Task: estimate the DFT (r2SCAN) result for cubic Y₂Rh₂O₇ (Fd3̄m, cubic).
Answer: log moment slope with log volume 0.04 and hydrostatic bulk modulus 209 GPa

Task: estimate the DFT (r2SCAN) result for orthorhombic LaCoNi₄ (Cmmm, orthorhombic).
Answer: log moment slope with log volume 1.13 and hydrostatic bulk modulus 134 GPa

Q: What does DFT (r2SCAN) give for orthorhombic NbFeP₂ (Pnma, orthorhombic)?
A: The log moment slope with log volume is 2.42 and the hydrostatic bulk modulus is 159 GPa.

Q: What does DFT (r2SCAN) give for orthorhombic CeCrB₄ (Pbam, orthorhombic)?
A: The log moment slope with log volume is 3.06 and the hydrostatic bulk modulus is 196 GPa.

Task: estimate the DFT (r2SCAN) result for hexagonal MoMnSi (P6̄2m, hexagonal).
Answer: log moment slope with log volume 1.34 and hydrostatic bulk modulus 184 GPa

Task: estimate the DFT (r2SCAN) result for monoclinic Sc₇Zr₃ (C2/m, monoclinic).
Answer: log moment slope with log volume 5.63 and hydrostatic bulk modulus 62.0 GPa

Q: What does DFT (r2SCAN) give for monoclinic Ba₈In₂Sn (C2/m, monoclinic)?
A: The log moment slope with log volume is 1.53 and the hydrostatic bulk modulus is 14.0 GPa.

Task: estimate the DFT (r2SCAN) result for triclinic Na₁₇Ba₁₄CaN₆ (P1̄, triclinic).
Answer: log moment slope with log volume 1.06 and hydrostatic bulk modulus 8.7 GPa

Q: What does DFT (r2SCAN) give for tetragonal Rh₂PdPt₃ (P4/mmm, tetragonal)?
A: The log moment slope with log volume is 4.89 and the hydrostatic bulk modulus is 245 GPa.

Q: What does DFT (r2SCAN) give for tetragonal ZrTiAgAu (P4mm, tetragonal)?
A: The log moment slope with log volume is 3.23 and the hydrostatic bulk modulus is 125 GPa.

Q: What does DFT (r2SCAN) give for tetragonal NbCo₂Zn (P4/mmm, tetragonal)?
A: The log moment slope with log volume is 1.55 and the hydrostatic bulk modulus is 166 GPa.

Q: What does DFT (r2SCAN) give for tetragonal Ca₂Ni₃IrP₄ (P4̄m2, tetragonal)?
A: The log moment slope with log volume is 1.61.

Q: What does DFT (r2SCAN) give for tetragonal ScTiAl₂ (P4/mmm, tetragonal)?
A: The log moment slope with log volume is 11.2 and the hydrostatic bulk modulus is 95.0 GPa.

Q: What does DFT (r2SCAN) give for CaAg6F12 (P1)?
A: The log moment slope with log volume is 0.18 and the hydrostatic bulk modulus is 39.6 GPa.

Task: estimate the DFT (r2SCAN) result for tetragonal Sc₈SnSb₅ (I4̄, tetragonal).
Answer: log moment slope with log volume 0.33 and hydrostatic bulk modulus 75.7 GPa

Task: estimate the DFT (r2SCAN) result for cubic TiMnCoGa (F4̄3m, cubic).
Answer: log moment slope with log volume 0.94 and hydrostatic bulk modulus 132 GPa

Q: What does DFT (r2SCAN) give for Co3Al3Si (R-3m)?
A: The log moment slope with log volume is 1.93 and the hydrostatic bulk modulus is 172 GPa.

Task: estimate the DFT (r2SCAN) result for CeIrIn5 (P4/mmm).
Answer: log moment slope with log volume 0.70 and hydrostatic bulk modulus 78.1 GPa
Experimentally, it has a bulk modulus of 87.6 GPa (tetragonal HoCoGa5 type, powder, 295 K, high-pressure x-ray diffraction).

Q: What does r2SCAN+U give for orthorhombic La₂Ti₃VO₁₀ (C222, orthorhombic)?
A: The log moment slope with log volume is 0.31 and the hydrostatic bulk modulus is 151 GPa.

Q: What does DFT (r2SCAN) give for Mn2Pt5Zn (Pbam)?
A: The log moment slope with log volume is 0.27 and the hydrostatic bulk modulus is 207 GPa.

Task: estimate the DFT (r2SCAN) result for HfFeAl5 (P4/mmm).
Answer: log moment slope with log volume 4.35 and hydrostatic bulk modulus 111 GPa

Task: estimate the DFT (r2SCAN) result for thiospinel CuTi2S4 (Fd-3m).
Answer: log moment slope with log volume 3.55 and hydrostatic bulk modulus 100 GPa

Task: estimate the DFT (r2SCAN) result for tetragonal V₄MoCr₅ (P4/mmm, tetragonal).
Answer: log moment slope with log volume 4.51 and hydrostatic bulk modulus 148 GPa

Q: What does r2SCAN+rVV10 give for cubic GaTa₄Te₈ (F4̄3m, cubic)?
A: The log moment slope with log volume is 5.70 and the hydrostatic bulk modulus is 69.0 GPa.